Computed values

compound  symmetry  system  experimental value  method  remark  result
InPd₂Sr₂ (111̄)  C2/c  terminated by In over Sr  -  r²SCAN  -  shift of the outer In atoms toward the vacuum, relative to the slab midplane -0.12 Å
LaMoO₆SrTc  Pc  -  -  r2SCAN+U  -  magnetization M 0.00 μ_B/atom
CrGaS₃  C2/c  at 300 K  -  r²SCAN  -  median free path of the heat carriers 220 nm; median group velocity v_g of the heat carriers 3.4 km/s; median τ of heat-carrying phonons 47 ps
In₆O₁₂W  R3̄  -3.6% uniaxial strain along [0001]  -  HSE  -  computed direct band gap 3.853 eV
Al₂AuPd₆  C2/m  -  -  r²SCAN  -  Im ε_inter at ħω = 3 eV 10; Im ε_inter at ħω = 5 eV 5.3
BaLi₂O₇V₂  R32  -  -  r²SCAN  -  conduction-band effective mass parallel to the ab plane 7.0 m_0; conduction-band effective mass along c 2.4 m_0
2H-MoTe2  P63/mmc  -  volume 24.96 Å³/atom (diffraction)  optB86b-vdW  -  volume per atom 25.3 Å3/atom
In₂MnO₆Sn  R3  -  -  r2SCAN+U  -  magnetization M 0.00 μ_B/atom
CuFePd  C2/m  -  -  r2SCAN + spin-orbit coupling  -  magnetic anisotropy energy density 0.19 MJ/m³; magnetic anisotropy ΔE 0.047 meV per magnetic atom; anisotropy field 0.48 T; κ (magnetic hardness) 0.49; BH_max limit 203 kJ/m³; spin magnetisation 1.01 T
BaCl₆Ru  C2/c  -  -  r2SCAN+rVV10  -  average on-site plus induced spin moment μ_s per Ru 2 Bohr magnetons
Ir₃NiRu  P2₁/m  -  -  r²SCAN  -  magnetization M 0.28 μ_B/atom
As₂In₃LiS₂  P4̄m2  -  -  HSE  -  computed lowest direct bandgap 1.18 eV
Mg₂O₁₅Ti₇ (001)  P2₁/m  -  -  RPBE  -  energy of hydrogen adsorption with the revised Perdew–Burke–Ernzerhof (RPBE) functional 0.32 eV
Na2Cr2O7  P-1  (011) surface, ending in half a plane of O over O, Cr, half a plane of O and Na2CrO3  -  r²SCAN  -  shift of the outer O atoms toward the vacuum, relative to the slab midplane -0.04 Å
CEuF₃Na₂O₃  Pbca  -  -  r²SCAN  -  electron occupation of the 2p subshell per oxygen atom 4.8; barycentre of the filled part of the O 2p band referenced to the valence band edge E_v -2.84 eV; electron occupation of the 2p subshell per fluorine atom 5.6; barycentre of the filled part of the F 2p band referenced to the valence band edge E_v -3.01 eV
ABW-type LiZnPO₄·H₂O  -  p-type carriers  -  HSE06 + spin-orbit coupling  The holes are so heavy that they may hop rather than move in bands, which the calculation assumes  S at carrier concentration 1e+18 cm⁻³ and T = 600 K 805 uV/K; S at carrier concentration 1e+19 cm⁻³ and T = 600 K 607 uV/K; S at carrier concentration 1e+20 cm⁻³ and T = 600 K 408 uV/K; S at carrier concentration 1e+21 cm⁻³ and T = 600 K 209 uV/K
ZnSiO₃(100) covered by tetragonal GeO₂(101)  -  -  -  r2SCAN+rVV10  -  shortest interatomic distance across the interface 2.00 Å
Ca₂Ge₃Ir₄Ti  P4̄m2  -  -  r²SCAN  -  plasma frequency ω_p 3.10 eV; v_F,rms 3.98 ×10⁵ m/s; resistivity–mean free path product (ρλ) 21.0 ×10⁻¹⁶ Ω m²; lowest free-carrier plasma energy 1.70 eV; plasma frequency along the direction where it is highest 3.60 eV; product of resistivity and electron mean free path along the most favourable axis 15.6 ×10⁻¹⁶ Ω m²
Sc3MnRu2  P4/mmm  -  -  r²SCAN  -  C11 218 GPa; C12 69.4 GPa; C13 70.0 GPa; C33 151 GPa; C44 52.9 GPa; C66 57.0 GPa
SrRuSbO6  P312  at 600 K  -  r²SCAN  -  phonon frequency below which 50% of the heat is carried 72 1/cm; phonon frequency below which 90% of the heat is carried 197 1/cm
MgPt₂Y₂  P4/mbm  -  -  r²SCAN  -  bulk modulus K 97 GPa
Al₆CoGe₂  P6̄2m  -  -  r²SCAN  -  a-axis plasma energy 3.8 eV; ħω_p,c 6.7 eV
Cs₂HgS₈Sn₃  P2₁2₁2₁  -  volume 30.25 Å³/atom (293 K, diffraction)  LAK  -  volume per atom 32.4 Å3/atom
Ba₈Pd₅Rh  I4̄  -  -  r²SCAN  metallic, and in good metals electrons carry most of the heat  bulk-to-shear modulus ratio 2.35; longitudinal sound velocity 2.63 km/s; S-wave velocity V_S 1.37 km/s; mean sound speed 1.53 km/s; Debye temp. 142 K; minimum lattice thermal conductivity 0.29 W/(m K)
Ga₂Te₅  Cmc2₁  -  -  r2SCAN and r2SCAN+rVV10  -  low-frequency dielectric constant 37.6
monoclinic O₂Zr  P2₁/c  nearest-neighbor N_O–Ge_Zr pair  -  HSE  the host may rearrange around N_O(+3)  binding energy (positive = bound) for (Ge_Zr-N_O)••• formed from Ge_Zr× + N_O••• 2.25 eV
Bi₂In₂Sn₅  C2/m  -  -  r2SCAN+rVV10  -  Im ε_inter at ħω = 3 eV 11; Im ε_inter at ħω = 5 eV 2.0
CGdOs₂P  Cmcm  -  -  r²SCAN  without LO-TO splitting  highest-frequency Γ mode without LO–TO splitting 966 1/cm
TiRuSi  Pnma  -  -  r2SCAN + spin-orbit coupling  The undoped crystal's own electrons and holes change the coefficient by 10 μV/K or more up to 10²¹ per cm³ at 300 K, up to 10²¹ at 600 K and up to 10²¹ at 900 K, and the second set's often at heavier doping and lower temperature too. Those values, of which some even have their sign reversed, hang on the overlap, and on giving electrons and holes the same relaxation time. HSE06 gives these bands no gap  thermoelectric power of the undoped crystal at room temperature -24 uV/K; thermoelectric power of the undoped crystal at 600 K -30 uV/K; thermoelectric power of the undoped crystal at 900 K -22 uV/K
Hf₂MoN₅TiW  Imm2  -  -  MACE-MPA-0 (machine-learned potential)  -  volume per atom 10.9 Å3/atom
Al₂MgO₆Ti  R3  V_Al defect, site 3a at 0 0 0.71  -  r2SCAN with HSE06 band edges  further charges may be stable  FWHM at room temperature of the luminescence from electron capture by a centre of charge -2 0.75 eV
K₂Po₄RaSn  I4̄2m  -  -  r2SCAN+rVV10  -  average Bader volume of K 22.8 Å³; average Bader volume of Ra 34.7 Å³; average Bader volume of Sn 27.8 Å³; average Bader volume of Po 53.1 Å³